GaP (100)/SiO<sub>2</sub> (001) (P4<sub>1</sub>2<sub>1</sub>2) heterostructure by r2SCAN+rVV10 with HSE06 band edges → valence offset (film less substrate) 3.41 eV, conduction offset (film less substrate) -1.94 eV
InAl4N5 (space group P21) by DFT-HSE06 → calculated band gap 4.21 eV; vs measured: Al0.8In0.2N (alloy, P63mc): band gap = 4.24 eV (film, along c, 300 K, spectroscopic ellipsometry)
palladium platinum phosphide (Pd<sub>2</sub>Pt<sub>2</sub>P) (space group #37) by DFT-r2SCAN → volume 14.8 Å³/atom
non-crystalline Zn<sub>21.4</sub>Sn<sub>11.7</sub>Ga<sub>8.8</sub>O<sub>58.1</sub> by r2SCAN+rVV10 (remark: a learned potential made the glass) → harmonic heat capacity (500 K) 0.519 J/(g K), harmonic heat capacity (600 K) 0.534 J/(g K)
intermetallic Mn<sub>5</sub>ZnGa<sub>2</sub> (space group #139) by DFT-r2SCAN → log moment slope with log volume 1.27
scandium tungsten oxide (Sc<sub>2</sub>WO<sub>6</sub>) (space group #150) by DFT-r2SCAN → volume 11.7 Å³/atom
LiB<sub>13</sub>C<sub>2</sub> (space group #74), vacancy on the boron sublattice, crystallographic site 4e at (0, 0.25, 0.86), synthesis conditions most favoring the defect by r2SCAN with HSE06 band edges (remark: further charges may be stable) → formation energy with Fermi level at valence band top (charge +1) 1.53 eV, formation energy with Fermi level at valence band top (charge 0) 2.18 eV, formation energy with Fermi level at valence band top (charge -1) 3.21 eV
B<sub>7</sub>P<sub>2</sub>AsSb<sub>4</sub> (space group #160) by PET-MAD-S 1.6 (machine-learned potential) → lowest optical phonon at the zone centre (negative if imaginary) 57.76 cm⁻¹
Mn<sub>5</sub>Fe<sub>4</sub>Ge<sub>2</sub>Se<sub>5</sub> (space group #139) by DFT-r2SCAN → formation energy -0.51 eV/atom
magnesium cadmium zinc selenide (MgCd<sub>2</sub>ZnSe<sub>4</sub>) (space group #82), vacancy on the zinc sublattice by r2SCAN+rVV10 with HSE06 band edges (remark: further charges may be stable) → zero phonon line (electron capture at charge -1) 1.06 eV, relaxation energy (electron capture at charge -1) 0.51 eV, mean phonon energy (electron capture at charge -1) 18 meV, lower bound on the Huang Rhys factor (electron capture at charge -1) 28.6, classical barrier to nonradiative capture (electron capture at charge -1) 0.15 eV, emission peak if radiative (electron capture at charge -1) 0.55 eV
magnesium scandium niobium nitride (Mg<sub>2</sub>ScNbN<sub>4</sub>) (space group #10) by DFT-r2SCAN → mean Bader charge (Mg) 1.72 e, mean Bader charge (Sc) 1.89 e, mean Bader charge (Nb) 2.42 e, mean Bader charge (N) -1.94 e
Pt2InS3 (space group P-3m1) by DFT-HSE06 → calculated band gap with spin-orbit coupling 0.00 eV
intermetallic Ba<sub>8</sub>Au<sub>3</sub>Zn (space group #166) by r2SCAN+rVV10 → shear modulus 5.2 GPa, Young's modulus 13.6 GPa, Poisson ratio 0.31, density 5.03 g/cm³, hydrostatic bulk modulus 11.2 GPa, universal anisotropy index 0.37
intermetallic CaRhGa (space group #129) by DFT-PBEsol → volume 20.6 Å³/atom
intermetallic HfCoPdZn (space group #216) by DFT-r2SCAN → largest spin moment within a sphere 1.51 μB
titanium niobium aluminum carbide (TiNbAlC) (space group #186) by DFT-r2SCAN → resistivity from phonons at 300 K (in the basal plane) 18.07 μΩ cm, resistivity from phonons at 300 K (along c) 20.25 μΩ cm, electron-phonon coupling constant λ 0.223, electrons' mean free path at 300 K 11.12 nm; vs measured: TiNbAlC (P63/mmc): resistivity = 78 μΩ cm (300 K)
intermetallic Mn<sub>2</sub>Co<sub>3</sub>Al (space group #65), biaxially strained by +0.75% in the (100) plane by MACE-MPA-0 (machine-learned potential) → energy relative to the unstrained cell 1.365 meV/atom, mean in-plane stress, positive in tension 2.440 GPa
In5Sb (space group P-62m) by DFT-r2SCAN → plasma frequency 7.92 eV, rms Fermi velocity 11.3 ×10⁵ m/s, resistivity times mean free path 9.18 ×10⁻¹⁶ Ω m², lowest plasma frequency 7.91 eV, highest plasma frequency 7.92 eV, resistivity times mean free path along best axis 9.05 ×10⁻¹⁶ Ω m²
Te4As3PSe2 (space group Cm) by rVV10 → formation energy 0.00 eV/atom
VCrSi4 (space group C2/m) by DFT-r2SCAN → interband ε2 (0.5 eV) 22, interband ε2 (0.75 eV) 17, interband ε2 (1 eV) 12, interband ε2 (1.25 eV) 11, interband ε2 (1.5 eV) 11, interband ε2 (2 eV) 10
intermetallic ScFe<sub>6</sub>Sn<sub>6</sub> (space group #191) by DFT-r2SCAN → volume 17.1 Å³/atom
potassium zinc phosphide (KZnP) (space group #194) by DFT-r2SCAN → density 3.11 g/cm³, energy above competing phases -106 meV/atom, cohesive energy 2.50 eV/atom
LiAlSe2 (space group Pna21) by G0W0@r2SCAN (with r2SCAN's spin-orbit coupling added) → calculated least direct gap by G0W0 with spin-orbit coupling 4.91 eV, calculated excess of the least direct gap over the band gap by G0W0 with spin-orbit coupling 0.00 eV
barium uranium nitride (Ba<sub>3</sub>U<sub>4</sub>N<sub>9</sub>) (space group #166) by DFT-r2SCAN → net magnetic moment 0.19 μB/atom
intermetallic VFeNiPt (space group #119) by DFT-r2SCAN → interband ε2 (0.5 eV) 67, interband ε2 (0.75 eV) 38, interband ε2 (1 eV) 30, interband ε2 (1.25 eV) 36, interband ε2 (1.5 eV) 41, interband ε2 (2 eV) 35
chromium tantalum niobium carbide (CrTa<sub>2</sub>NbC<sub>4</sub>) (space group #160), tungsten-for-niobium substitution, 1 out of 4 by OFR2 → density of states within about 0.4 eV of the Fermi level 0.363 states/eV per atom, spin polarisation near the Fermi level 6.48 %, net spin moment of the cell 7.884 μB, largest spin moment on one atom 2.285 μB
Rb<sub>2</sub>Au<sub>2</sub>Se<sub>3</sub>S (space group #38) by DFT-PBEsol → lowest optical phonon at the zone centre (negative if imaginary) 24.41 cm⁻¹
zinc hafnium oxide (ZnHfO<sub>3</sub>) (space group #161), +0.75% uniaxial deformation along [1-100] by DFT-r2SCAN → lowest optical phonon at the zone centre (negative if imaginary) 79.03 cm⁻¹, mean electronic relative permittivity 4.387, long-wavelength refractive index (mean over directions) 2.095
PS<sub>2</sub> (space group #12), lattice fixed to that of AsS<sub>2</sub> by rev-vdW-DF2 → calculated band gap 0.65 eV
magnesium zinc oxide (MgZn<sub>3</sub>O<sub>4</sub>) (space group #156), +1.5% uniaxial deformation along [0001] by PBEsol on HSE06 bands+SOC → electron mobility at 300 K (mean over directions) 250.4 cm²/(V s), electron mobility at 300 K (along the stress) 222.3 cm²/(V s), electron mobility at 300 K (across the stress, on average) 264.4 cm²/(V s)
Pd2AgSb (space group Fm-3m), (110) surface, 6.8 Å film by r2SCAN+SOC (remark: doubtful) → density of states within about 0.2 eV of the Fermi level 0.439 states/eV per atom
bismuth aluminum sulfide (BiAlS<sub>3</sub>) (space group #14) by r2SCAN+rVV10 → electron mass (along b) 0.94 m_e, electron mass (normal to the bc plane) 1.1 m_e, electron mass (along c) 2.0 m_e